Calculated properties

When SrPt3Cu2 (P6/mmm, hexagonal) is calculated with HSE (remark: without LO-TO splitting), the highest zone-center phonon frequency is 249 cm-1.
We ran r²SCAN on Cs2KMoCl6 (Fm-3m) (remark: without LO-TO splitting) and found that its highest zone-center phonon frequency is 310 cm-1.
We ran r2SCAN+rVV10 on TiCl4 (P2_1/c, monoclinic) (remark: without LO-TO splitting) and found that its highest zone-center phonon frequency is 509 cm-1.
We ran r²SCAN on InGa5BSb7 (R3m, rhombohedral) (remark: without LO-TO splitting) and found that its highest zone-center phonon frequency is 546 cm-1.
When MgLa3Zn4 (R-3m, rhombohedral) is calculated with GGA-PBEsol (remark: without LO-TO splitting), the highest zone-center phonon frequency is 179 cm-1.
When Rb4ZnSb2 (R-3m, rhombohedral) is calculated with r2SCAN+rVV10 (remark: without LO-TO splitting), the highest zone-center phonon frequency is 286 cm-1.
When SrSnC (P4/nmm, tetragonal) is calculated with HSE12s (remark: without LO-TO splitting), the highest zone-center phonon frequency is 724 cm-1.
We ran PBEsol+U on V2SiO5 (Fddd, orthorhombic) (remark: without LO-TO splitting) and found that its highest zone-center phonon frequency is 973 cm-1.
When Ti2MnRh2NiGa2 (P-4m2, tetragonal) is calculated with GGA-PBEsol (remark: without LO-TO splitting), the highest zone-center phonon frequency is 305 cm-1.
When ZrP2O6F2 (P-3m1) (+1% biaxial strain in the (0001) plane) is calculated with r2SCAN+D3(BJ) (remark: without LO-TO splitting), the highest zone-center phonon frequency is 1143 cm-1.
When CaFe2O4-type SrY2O4 is calculated with r²SCAN (remark: without LO-TO splitting), the highest zone-center phonon frequency is 617 cm-1.
We ran GGA-PBEsol on Sc2ZrIn (P4/mmm, tetragonal) (remark: without LO-TO splitting) and found that its highest zone-center phonon frequency is 213 cm-1.
When Ba2SrO3 (Fddd) is calculated with r²SCAN (remark: without LO-TO splitting), the highest zone-center phonon frequency is 419 cm-1.
We ran PET-OMat-S (machine-learned potential) on SrMgGe4 (P6/mmm, hexagonal) (remark: without LO-TO splitting) and found that its highest zone-center phonon frequency is 222 cm-1.
When L12 HfIr3 is calculated with SOGGA (remark: without LO-TO splitting), the highest zone-center phonon frequency is 184 cm-1.
When InAlSe3 (Cc, monoclinic) is calculated with r²SCAN (remark: without LO-TO splitting), the highest zone-center phonon frequency is 403 cm-1.
We ran GGA-PBEsol on ordered Cd0.5Zn0.5SnAs2 (I-4, tetragonal) (remark: without LO-TO splitting) and found that its highest zone-center phonon frequency is 228 cm-1.
When ordered Zn2Sn0.5Ge0.5O4 (F-43m, cubic) is calculated with GGA-PBEsol (remark: without LO-TO splitting), the highest zone-center phonon frequency is 717 cm-1.
We ran PET-OMAD-S (machine-learned potential) on AgInSe2 (R-3m) (-1.5% uniaxial strain along [1-100]) (remark: without LO-TO splitting) and found that its highest zone-center phonon frequency is 161 cm-1. As measured, unstrained AgInSe2 (I-42d) has a highest zone-centre phonon of 219 cm⁻¹ (single crystal, polarised far-infrared reflectivity at room temperature).
When SmEr3S6 (P2_1/m, monoclinic) is calculated with r²SCAN (remark: without LO-TO splitting), the highest zone-center phonon frequency is 352 cm-1.
When NbMo4Co (F-43m, cubic) is calculated with PET-OMat-S (machine-learned potential) (remark: not the ground state; without LO-TO splitting), the highest zone-center phonon frequency is 318 cm-1.
When cubic SrF2 is calculated with HSE06+D3 (remark: without LO-TO splitting), the highest zone-center phonon frequency is 293 cm-1. Experimentally, it has a highest zone-centre phonon of 383 cm⁻¹ (fluorite, 300 K).
When C26H26S2 (P-1, triclinic) (pressure: 1 GPa) is calculated with r2SCAN+D3(BJ) (remark: without LO-TO splitting), the highest zone-center phonon frequency is 3212 cm-1.
When PtGaGe (F-43m, cubic) is calculated with HISS (remark: without LO-TO splitting), the highest zone-center phonon frequency is 170 cm-1.